formula & space group & case & theory & remark & result & expt. \\
\hline
Sr2WO5 & Pnma & - & hybrid DFT (HSE06) & - & electronic part of the relative permittivity (εel) 3.89; index of refraction (n) 1.97; birefringence magnitude 0.063; reflectance in the transparent region below the gap 0.107; optical polarizability 12.8 Å³ per formula unit & - \\
chalcopyrite copper gallium telluride & - & +1% uniaxial strain along [100] & DFT-PBEsol & - & wavenumber of the lowest-lying optical phonon at the Brillouin zone centre (negative if imaginary) 55.80 1/cm & - \\
YNi2(110) on an As2Te3(001) substrate & - & - & r2SCAN+rVV10 & - & shortest nearest-neighbor distance across the interface 2.22 Å; potential step due to the interface dipole -0.52 eV & - \\
Cu3SbSe4 & I-42m & aluminum dissolved at low concentration & DFT (r2SCAN) & it replaces Sb; with a chemical potential of -0.5 eV for the replaced atom & heat of solution with respect to the pure elemental solute -2.64 eV & - \\
Cu3WSe4 & P-43m & - & DFT (r2SCAN) & - & heat of formation -0.28 eV atom⁻¹ & - \\
Pd7InSb2As2 & C2/m & neutral Pd vacancy (6-fold site), 48-atom cell & HISS & - & D(E) averaged from about 0.4 eV below to about 0.4 eV above EF 0.250 states/eV per atom & - \\
Na5AuO2Te & P4/mmm & - & hybrid DFT (HSE06) & - & calculated minimum vertical band gap 2.509 eV & - \\
Ta3AuZn2 & P4/mmm & on the lattice of Ta3CuZn2 & SCAN & - & D(E) averaged from about 0.2 eV below to about 0.2 eV above EF 0.430 states/eV per atom & - \\
CsRb2Al3F12 & R-3m & - & DFT (r2SCAN) & - & principal component of the electric field gradient at the cesium site -0.83 ×10²¹ V/m²; asymmetry parameter η of the Cs EFG tensor 0.00; Cs quadrupolar coupling magnitude 0.068 MHz; highest zero-field quadrupole resonance frequency of the Cs nuclei 0.015 MHz; principal component of the electric field gradient at the rubidium site -4.92 ×10²¹ V/m²; asymmetry parameter η of the Rb EFG tensor 0.00 & - \\
Pd15Bi4Sb & P4/mmm & - & DFT (r2SCAN) & - & absorption cross section per particle volume (C_abs/V) for a small sphere immersed in water, 400 to 700 nm 13 μm²/μm³; absorption cross section per particle volume (C_abs/V) for a small sphere immersed in water, 700 to 1350 nm 4.1 μm²/μm³ & - \\
Fr2PdI2Cl4 & I4/mmm & - & hybrid DFT (HSE06) & - & calculated band gap 1.61 eV & - \\
t-zirconia & - & - & DFT (r2SCAN) & - & square root of the per-axis mean-square displacement (MSD) of Zr at 298 K 0.066 Å; square root of the per-axis mean-square displacement (MSD) of O at 298 K 0.081 Å & - \\
hafnium oxide & P42/nmc & (101)-oriented surface, 5.8 Å film & hybrid DFT (HSE06) & - & mean nearest-neighbour distance 2.088 Å; film thickness t from the outermost nuclear positions 4.472 Å; minimum nearest-neighbour distance 2.060 Å & - \\
AgGaS2(101)/RuSe2(100) heterostructure & - & - & r2SCAN+rVV10 with HSE06 band edges & - & barrier height for holes going from AgGaS2 to RuSe2 0.08 eV; barrier height for electrons going from RuSe2 to AgGaS2 1.13 eV & - \\
ordered InSe0.125S0.875 & Pm & P on the S site (site 1 of 7), 1 in 14 & r2SCAN-L & - & calculated largest gap near EF 1.154 eV; calculated electronic gap between occupied and empty levels 0.000 eV & - \\
barium titanium selenide & P3m1 & - & SevenNet-l3i5 (machine-learned potential) & without LO-TO splitting & top zone-centre optical mode 258 1/cm & - \\
SrY2Si3O10 & P-1 & Li on the Sr site & DD-RSH-CAM & further charges may be stable & acceptor ionization energy (0/-) 2.67 eV; charge-state transition level (0/-) under the CBM 6.18 eV & - \\
Cu5(SeO3)4Cl2 & P21/c & - & DFT (r2SCAN) & - & valence-band separation Ev1 − Ev2 within the VBM spin channel 0.07 eV & - \\
MgZn2AsClI2 & Pm & - & DFT (LDA) & - & average ε∞ 5.393; long-wavelength refractive index n∞ averaged over polarisation directions 2.322 & - \\
BiCrAsO6 & C2 & - & r2SCAN+U and HSE06 & - & 46 component of the elastic stiffness tensor in Voigt notation -41.9 GPa & - \\
CeNCl & P4/nmm & - & DFT (r2SCAN) & - & electron eff. mass (ab plane) 15 m₀ & - \\
Sc5Ni4Rh & P4/mmm & - & DFT (r2SCAN) & - & volume 15.8 Å³/atom & - \\
CoAsS(010)/Cu2ZnSnS4(100) heterostructure & - & - & r2SCAN+rVV10 with HSE06 band edges & - & barrier height for holes going from CoAsS to Cu2ZnSnS4 -0.14 eV; barrier height for electrons going from Cu2ZnSnS4 to CoAsS 0.32 eV & - \\
niobium monoboride & I41/amd & - & DFT (r2SCAN) & - & calculated band gap 0.00 eV & NbB (Cmcm): band gap = 0 eV (a metal, no gap) \\
AgGa4Se7 & Pmn21 & - & r2SCAN+rVV10 & - & silver 4d occupation number per atom 9.8; centre of gravity of the occupied Ag 4d states with respect to the Fermi energy -3.32 eV; gallium 4s occupation number per atom 1.0; centre of gravity of the occupied Ga 4s states with respect to the Fermi energy -7.30 eV; gallium 4p occupation number per atom 1.7; selenium 4p occupation number per atom 4.4 & - \\
Rb2KNbO4 & I-42m & neutral antisite K on the Rb sublattice, 40-atom cell & DFT (r2SCAN) & - & average outward displacement of the defect's nearest neighbors -0.108 Å; largest atomic shift in the host crystal 0.116 Å & - \\
TiSn7O16 & Immm & N on O's site, site 8l at 0 0.19 0.12, in the growth that favours it most & r2SCAN with HSE06 band edges & further charges may be stable & formation energy at the VBM for charge state 0 2.83 eV; formation energy at the VBM for charge state -1 4.97 eV & - \\
Ca3PtAl3Ge2 & P-62m & - & DFT (r2SCAN) & - & N(EF) with SOC 0.32 per eV per atom & - \\
Ca2MgIr3 & P63/mmc & - & DFT (r2SCAN) & - & unscreened plasma energy of the conduction electrons 3.22 eV; lowest of the three principal unscreened plasma energies 1.54 eV; lowest volume plasmon energy Ep 11.83 eV; LSPR quality factor −ε′/ε″ (λ = 633 nm) 0.34; solar absorptance αs (opaque) 41 % & - \\
CaRhGa & P4/nmm & - & hybrid DFT (HSE06) & - & wavenumber of the lowest-lying optical phonon at the Brillouin zone centre (negative if imaginary) 125.3 1/cm & - \\
Ti2Pd3Ag & P4mm & - & DFT (r2SCAN) & - & PDOS(EF) of titanium 3d orbitals per eV per atom of Ti 0.58; PDOS(EF) of palladium 4d orbitals per eV per atom of Pd 0.095; PDOS(EF) of silver 4d orbitals per eV per atom of Ag 0.023 & - \\
Fm-3m PbS(100) on Fm-3m AgBr(100), fit 2 & - & - & r2SCAN+rVV10 & - & separation work 0.530 J/m²; shortest nearest-neighbor distance across the interface 2.62 Å; potential step due to the interface dipole -1.06 eV & - \\